Computed values

Formula & Space group & Case & experiment & Theory & Remark & Energy of formation [eV per atom] \\
\hline
BaSnSb2S6 & Pmn21 & - & - & DFT (r2SCAN) & - & -0.72 \\
ordered K₀.₅Li₁.₅O & Pn3̄m, no. 224 & - & - & hybrid DFT (HSE06) & - & -1.21 \\
V₄W₃Ta₂ & P3̄m1, no. 164 & - & - & LAK & doubtful: it includes the strain energy of another functional's geometry & -0.01 \\
RaCrS2 & P4/nmm & spins ferromagnetic & - & DFT-LDA & doubtful: it includes the strain energy of another functional's geometry & -1.20 \\
SrPtP2 & P2/m & - & - & DFT (r2SCAN) & - & -1.03 \\
SnAl₂MgO₆ & R3, no. 146 & - & - & r2SCAN+D3(BJ)-ATM & doubtful: it includes the strain energy of another functional's geometry & -2.82 \\
SnSr₂O₄ & P4₂/ncm, no. 138 & - & - & DFT (r2SCAN) & - & -2.64 \\
SrHfO3 & Pnma & - & formation enthalpy -1784 kJ/mol (298 K, Kubaschewski's thermochemical tables) & DFT (r2SCAN) & - & -3.69 \\